compound  space group  case  functional  remark  result  experiment
Ti2Si  P4/nmm  -  PBEsol+DMFT  -  electronic specific-heat coefficient γ 7.914 mJ/(mol K²)  -
Pd4Cu3Al2  P-3m1  -  r2SCAN  -  distance to the convex hull 30 meV per atom; E_coh 4.46 eV atom⁻¹; density of states at the Fermi energy 0.19 per eV per atom; γ_bare 3.96 mJ/(mol K²); ρ_calc 9.25 g/cm³  -
VW2  C2/m  -  PBEsol+DMFT  -  electronic specific-heat coefficient γ 4.107 mJ/(mol K²)  -
amorphous silicon calcium oxynitride (Si0.53Ca0.47O0.813N0.478)  -  -  r2SCAN+rVV10  a learned potential made the glass  vibrational entropy at 300 K 1.94 k_B per atom; zero-point vibrational energy 87.3 meV per atom  -
Y2NiZn  P21/m  -  r2SCAN  -  distance to the convex hull 28 meV per atom; E_coh 3.94 eV atom⁻¹; density of states at the Fermi energy 0.84 per eV per atom; γ_bare 7.88 mJ/(mol K²); ρ_calc 5.81 g/cm³  -
CeRhSn2  Cmcm  -  r2SCAN  -  distance to the convex hull 0.0 meV per atom; E_coh 4.78 eV atom⁻¹; density of states at the Fermi energy 0.50 per eV per atom; γ_bare 4.72 mJ/(mol K²); ρ_calc 8.36 g/cm³  Sommerfeld coefficient 76.4 mJ/(mol K²) (from the heat capacity, on a single crystal)
Ca2RuSbO6  P21/c  -  r2SCAN  -  vibrational contribution to the entropy at 50 K 8 J/(mol K); vibrational contribution to the entropy at 100 K 39 J/(mol K); vibrational contribution to the entropy at 200 K 118 J/(mol K); vibrational contribution to the entropy at 298 K 188 J/(mol K); vibrational contribution to the entropy at 600 K 340 J/(mol K); vibrational contribution to the entropy at 1000 K 462 J/(mol K)  -
pyrochlore Y2Mo2O7  -  -  PBEsol+DMFT  -  electronic specific-heat coefficient γ 126.6 mJ/(mol K²)  -
RhBi3  Im-3  -  r2SCAN+rVV10  -  distance to the convex hull 1 meV per atom; E_coh 3.54 eV atom⁻¹; density of states at the Fermi energy 0.06 per eV per atom; γ_bare 0.56 mJ/(mol K²); ρ_calc 10.77 g/cm³; formation energy E_f calculated with spin–orbit coupling (SOC) -0.112 eV atom⁻¹  RhBi3 (β): density 11 g/cm³ (metastable phase, X-ray)
Hf2B2O7  Pnma  -  a learned potential, harmonic, at constant volume, without any electrons' part, on a structure that the potential relaxed and DFT didn't  -  harmonic heat capacity at 298 K by a learned potential 167 J/(mol K)  -
Ti4Ni2P3  Amm2  -  r2SCAN  -  distance to the convex hull 15 meV per atom; E_coh 5.37 eV atom⁻¹; density of states at the Fermi energy 0.55 per eV per atom; γ_bare 11.61 mJ/(mol K²); ρ_calc 5.67 g/cm³  -
Pt2Ag3Au4  C2/m  -  r2SCAN  -  distance to the convex hull 30 meV per atom; E_coh 3.78 eV atom⁻¹; density of states at the Fermi energy 0.27 per eV per atom; γ_bare 5.76 mJ/(mol K²); ρ_calc 16.45 g/cm³; formation energy E_f calculated with spin–orbit coupling (SOC) -0.030 eV atom⁻¹  -
PtCoO2  R-3m  -  PET-OMAD-S (machine-learned potential)  -  S_298.15 67.48 J/(mol K)  -
ZrPd2In  Fm-3m  -  PET-OMAD-S (machine-learned potential)  -  lowest zone-center optical phonon frequency (negative if imaginary) 83.88 cm^-1; direction-averaged CLTE at 300 K 14.47 ×10⁻⁶ K⁻¹; thermodynamic Grüneisen parameter γth at 300 K 2.670; Cp at 300 K 100.28 J/(mol K); S_298.15 170.60 J/(mol K)  -
amorphous Ta77La12Al11 oxide  -  -  r2SCAN+rVV10  a learned potential made the glass  vibrational entropy at 300 K 2.45 k_B per atom; zero-point vibrational energy 71.7 meV per atom  -
BaRh2GaAs  I4mm  +0.5% isotropic strain within the (100) plane  PBEsol+DMFT  -  electronic specific-heat coefficient γ 3.500 mJ/(mol K²)  -
La5Si3C  P63/mcm  -  r2SCAN  -  distance to the convex hull 101 meV per atom; E_coh 5.15 eV atom⁻¹; density of states at the Fermi energy 0.96 per eV per atom; γ_bare 20.34 mJ/(mol K²); ρ_calc 5.39 g/cm³  -
ScCr2Ge2  I4/mmm  -  PBEsol+DMFT  -  electronic specific-heat coefficient γ 48.840 mJ/(mol K²)  -
BaPdV2O8  P-3  -  r2SCAN  -  molar heat capacity at constant volume at 50 K 43 J/(mol K); molar heat capacity at constant volume at 100 K 101 J/(mol K); molar heat capacity at constant volume at 200 K 176 J/(mol K); molar heat capacity at constant volume at 298 K 218 J/(mol K); molar heat capacity at constant volume at 600 K 271 J/(mol K); molar heat capacity at constant volume at 1000 K 288 J/(mol K)  -
Ag5Zn6  Immm  -  r2SCAN  -  distance to the convex hull 49 meV per atom; E_coh 2.11 eV atom⁻¹; density of states at the Fermi energy 0.25 per eV per atom; γ_bare 6.6 mJ/(mol K²); ρ_calc 8.81 g/cm³  -
YMn2Ge2  I4/mmm  -  r2SCAN  -  isobaric heat capacity at 300 K 121.5 J/(mol K); heat capacity per unit mass at 300 K 0.353 J/(g K); Cel 1.5 J/(mol K)  -
CsTl2MnCl5  I4/mcm  -  r2SCAN+U+rVV10  -  molar heat capacity at constant volume at 50 K 127.8 J/(mol K); molar heat capacity at constant volume at 100 K 180.0 J/(mol K); molar heat capacity at constant volume at 200 K 208.8 J/(mol K); molar heat capacity at constant volume at 298 K 216.9 J/(mol K); molar heat capacity at constant volume at 600 K 222.3 J/(mol K); molar heat capacity at constant volume at 1000 K 224.1 J/(mol K)  -
Ta3Fe2Ru  P4/mmm  -  r2SCAN  -  distance to the convex hull 26 meV per atom; E_coh 6.77 eV atom⁻¹; density of states at the Fermi energy 0.58 per eV per atom; γ_bare 8.22 mJ/(mol K²); ρ_calc 14.07 g/cm³; formation energy E_f calculated with spin–orbit coupling (SOC) -0.205 eV atom⁻¹  -
orthorhombic yttrium orthocobaltite (YCoO3)  -  -  r2SCAN+U  -  vibrational contribution to the entropy at 50 K 3.0 J/(mol K); vibrational contribution to the entropy at 100 K 15.0 J/(mol K); vibrational contribution to the entropy at 200 K 49.0 J/(mol K); vibrational contribution to the entropy at 298 K 82.0 J/(mol K); vibrational contribution to the entropy at 600 K 155.5 J/(mol K); vibrational contribution to the entropy at 1000 K 216.0 J/(mol K)  -